{"compound": "B₃Al₅As₃Sb₅", "space_group": "R3m", "method": "DFT-r2SCAN", "theoretical density [g/cm3]": 4.527, "average nearest-neighbor distance [Å]": 2.376, "lattice parameter along the a axis [Å]": 3.997, "c-axis length [Å]": 79.62, "average B-site bond length (4 nearest neighbors) [Å]": 2.357}
{"compound": "AgPbI₃", "space_group": "Cmc2₁", "method": "rev-vdW-DF2", "heat of formation [eV/atom]": -0.70}
{"compound": "Cs2ScCl5", "space_group": "P4/mmm", "method": "DFT-HSE06", "calculated band gap [eV]": 5.06}
{"compound": "Tl₂TeBr₂Cl₄", "space_group": "I4/m", "method": "r2SCAN+rVV10 shifted to the HSE06 gap", "n_⊥c (λ = 589 nm)": 2.38, "index of refraction along c at a wavelength of 589 nm": 2.59}
{"compound": "C₁₄H₁₄I₆Sn", "space_group": "Cc", "system": "under 3 GPa", "experimental value": "C14H14I6Sn (Cc) at ambient pressure: volume = 16.88 Å³/atom (300 K, diffraction)", "method": "DFT-PBEsol", "volume per atom [Å³/atom]": 13.3}
{"compound": "SrAgPb₂Cl₈", "space_group": "P2/m", "method": "r2SCAN+rVV10", "main component V_zz of the EFG tensor at Pb [×10²¹ V/m²]": -6.95, "η_Q(Pb)": 0.48}
{"compound": "Sc₂RhAl", "space_group": "F4̄3m", "method": "DFT-HSE06", "calculated band gap [eV]": 0.69}
{"compound": "Ca₃YNi₈", "space_group": "R3m", "method": "DFT-r2SCAN", "single-crystal elastic constant C11 [GPa]": 169, "single-crystal elastic constant C12 [GPa]": 78.3, "single-crystal elastic constant C13 [GPa]": 73.7, "single-crystal elastic constant C33 [GPa]": 174, "single-crystal elastic constant C44 [GPa]": 38.8, "single-crystal elastic constant C14 [GPa]": -8.1}
{"compound": "LaNiZnN", "space_group": "P4/nmm", "method": "DFT-r2SCAN", "volume per atom [Å³/atom]": 16.1}
{"compound": "trinickel nitride", "space_group": "P6₃22", "method": "DFT-r2SCAN", "remark": "without LO-TO splitting", "highest phonon wavenumber at q = 0 (without LO–TO splitting) [cm^-1]": 623}
{"compound": "Ti₃BrCl₇", "space_group": "P1", "method": "r2SCAN+U+rVV10", "nearest-neighbour bond length d(Ti–Cl) [Å]": 2.39, "nearest-neighbour bond length d(Ti–Br) [Å]": 2.62}
{"compound": "chalcopyrite silver indium ditelluride", "system": "Ag 3d core level, reference: silver, in space group 225", "method": "DFT-r2SCAN", "binding energy relative to the valence band maximum [eV]": 367.90, "core-level shift [eV]": -0.40, "core-level shift in the initial-state approximation [eV]": -1.09, "final-state contribution to the core-level shift [eV]": 0.69}
{"compound": "L12 yttrium trialuminide", "system": "mobile electrons", "method": "r2SCAN + spin-orbit coupling", "remark": "The undoped crystal's own electrons and holes change the coefficient by 10 μV/K or more up to 10²¹ per cm³ at 300 K, up to 10²¹ at 600 K and up to 10²¹ at 900 K, and the second set's often at heavier doping and lower temperature too. Those values hang on the overlap, and on giving electrons and holes the same relaxation time. r2SCAN can close a real gap. HSE06 gives these bands no gap", "thermoelectric power (TEP) at 900 K with doping of 1e+18 per cubic centimetre [uV/K]": -1, "thermoelectric power (TEP) at 900 K with doping of 1e+19 per cubic centimetre [uV/K]": -1, "thermoelectric power (TEP) at 900 K with doping of 1e+20 per cubic centimetre [uV/K]": -1, "thermoelectric power (TEP) at 900 K with doping of 1e+21 per cubic centimetre [uV/K]": -1}
{"compound": "SnN₂S₂", "space_group": "C2/m", "system": "mobile holes (h⁺)", "method": "r2SCAN + spin-orbit coupling", "thermoelectric power (TEP) at 600 K with doping of 1e+18 per cubic centimetre [uV/K]": 757, "thermoelectric power (TEP) at 600 K with doping of 1e+19 per cubic centimetre [uV/K]": 559, "thermoelectric power (TEP) at 600 K with doping of 1e+20 per cubic centimetre [uV/K]": 361, "thermoelectric power (TEP) at 600 K with doping of 1e+21 per cubic centimetre [uV/K]": 164}
{"compound": "CaWO₄(001) on top of LiCl(100)", "method": "r2SCAN+rVV10", "ideal work of separation [J/m^2]": 0.718, "d_min (film–substrate) [Å]": 2.00, "interface dipole Δ [eV]": -0.0489}
{"compound": "amorphous Co72B28", "method": "DFT-r2SCAN", "remark": "a learned potential made the glass", "harmonic lattice specific heat C_V at 100 K [J/(g K)]": 0.221, "harmonic lattice specific heat C_V at 150 K [J/(g K)]": 0.323, "harmonic lattice specific heat C_V at 200 K [J/(g K)]": 0.387, "harmonic lattice specific heat C_V at 250 K [J/(g K)]": 0.430, "harmonic lattice specific heat C_V at room temperature [J/(g K)]": 0.458, "harmonic lattice specific heat C_V at 400 K [J/(g K)]": 0.492}
{"compound": "gadolinium zirconate pyrochlore", "experimental value": "bulk modulus = 174 GPa (ultrasonic pulse-echo)", "method": "DFT-r2SCAN", "pressure coefficient of the highest-frequency mode [cm-1/GPa]": 4.5, "Gruneisen parameter of the highest phonon mode": 1.03, "lowest mode Grüneisen parameter γ_i, excluding modes below 50 cm-1": 0.8, "volumetric elastic modulus [GPa]": 177}
{"compound": "glassy 66.7ZrO₂·26.7Bi₂O₃·6.7Nb₂O₅", "method": "r2SCAN+rVV10", "remark": "a learned potential made the glass; this method failed its lab check; its conductivities tend to be low", "Allen-Feldman thermal conductivity at 100 K [W/(m·K)]": 0.344, "Allen-Feldman thermal conductivity at 150 K [W/(m·K)]": 0.485, "Allen-Feldman thermal conductivity at 200 K [W/(m·K)]": 0.589, "Allen-Feldman thermal conductivity at 250 K [W/(m·K)]": 0.661, "Allen-Feldman thermal conductivity at 400 K [W/(m·K)]": 0.774, "Allen-Feldman thermal conductivity at 500 K [W/(m·K)]": 0.808}
{"compound": "WRu₃", "space_group": "Pm3̄m", "method": "DFT-r2SCAN", "DOS at E_F with SOC [per eV per atom]": 0.86, "cohesive energy per atom with spin-orbit coupling (SOC) [eV/atom]": 6.48}
{"compound": "BaTl2", "space_group": "P63/mmc", "method": "r2SCAN + spin-orbit coupling", "remark": "The undoped crystal's own electrons and holes change the coefficient by 10 μV/K or more up to 10²⁰ per cm³ at 300 K, up to 10²⁰ at 600 K and up to 10²¹ at 900 K, and the second set's often at heavier doping and lower temperature too. Those values, of which some even have their sign reversed, hang on the overlap, and on giving electrons and holes the same relaxation time. r2SCAN can close a real gap. HSE06 gives these bands no gap", "intrinsic thermopower at room temperature [uV/K]": -7, "intrinsic thermopower at 600 K [uV/K]": -27, "intrinsic thermopower at 900 K [uV/K]": -37}
{"compound": "VCrFeAl", "space_group": "F-43m", "method": "DFT-r2SCAN", "elastic shear modulus [GPa]": 104, "Young's modulus (Y) [GPa]": 257, "Poisson's ratio σ": 0.24, "theoretical density [g/cm3]": 6.20, "modulus of hydrostatic compression [GPa]": 162, "universal anisotropy index A^U": 0.30}
{"compound": "Cd₂Mg₅O₇", "space_group": "R3m", "method": "vdW-DF-cx", "remark": "doubtful: it includes the strain energy of another functional's geometry", "heat of formation [eV/atom]": -2.26}
{"compound": "RbKHgBr₄", "space_group": "P2₁/m", "method": "DFT-r2SCAN", "r2SCAN band gap without spin-orbit coupling [eV]": 2.72}
{"compound": "CaNiMoO(PO₄)₂", "space_group": "Pnma", "method": "r2SCAN+U", "main component V_zz of the EFG tensor at Ca [×10²¹ V/m²]": 2.08, "η_Q(Ca)": 0.84, "magnitude of C_Q(Ca) [MHz]": 2.05, "highest NQR transition frequency for Ca [MHz]": 0.407, "main component V_zz of the EFG tensor at Ni [×10²¹ V/m²]": -1.23, "η_Q(Ni)": 0.86}
{"compound": "B2 lead sulphide", "experimental value": "PbS (Fm-3m): band gap = 0.4 eV (298 K)", "method": "DFT-HSE06", "calculated SOC-corrected band gap [eV]": 0.00}
{"compound": "Ni₂FeTaO₆", "space_group": "R3", "method": "DFT-HSE06", "electronic part of the relative permittivity (ε_el)": 5.01, "n": 2.24, "birefringence Δn": 0.059, "reflectivity below the band gap": 0.146, "electronic contribution to the polarizability [Å³ per formula unit]": 14.3}
{"compound": "half-Heusler ScPdSb", "space_group": "F4̄3m", "method": "GW (G0W0@r2SCAN)", "calculated minimum direct band gap [eV]": 1.26, "quasiparticle weight at the valence band maximum": 0.74, "renormalisation factor Z at the conduction-band minimum": 0.74, "calculated smallest direct gap including spin–orbit coupling (SOC) [eV]": 1.21}
{"compound": "ZrSnS₄", "space_group": "Cm", "system": "nanosheet, thickness of 2 layers", "method": "HSE06+D3", "cleavage energy E_cl [J/m^2]": 0.23}
{"compound": "MnIn5", "space_group": "I4/mcm", "method": "DFT-r2SCAN", "nearest-neighbour bond length d(Mn–In) [Å]": 2.78}
{"compound": "CuNi₄InSe₈", "space_group": "F4̄3m", "method": "DFT-r2SCAN", "average Bader charge of Cu [e]": 0.46, "average Bader charge of Ni [e]": 0.63, "average Bader charge of In [e]": 1.08, "average Bader charge of Se [e]": -0.51}
{"compound": "wurtzite ZnO", "space_group": "P63mc", "system": "Ag on Zn's site next to interstitial H", "method": "DFT-HSE06", "binding energy ((Ag_{Zn}–Hᵢ)⁺¹ formed from Ag_{Zn}⁰ + Hᵢ⁺¹, > 0 is attractive) [eV]": 0.64, "binding energy ((Ag_{Zn}–Hᵢ)⁰ formed from Ag_{Zn}⁻¹ + Hᵢ⁺¹, > 0 is attractive) [eV]": 1.19}
{"compound": "Ba₂LaNbO₆", "space_group": "R3̄", "system": "+1.6% equibiaxial strain in (0001), other strain components zero", "method": "DFT-PBEsol", "lowest optical phonon frequency at Γ (imaginary shown as negative) [cm^-1]": 54.46, "mean high-frequency relative permittivity": 4.921, "n_∞ (orientational average)": 2.218, "optical anisotropy Δn (n_e − n_o)": -0.024}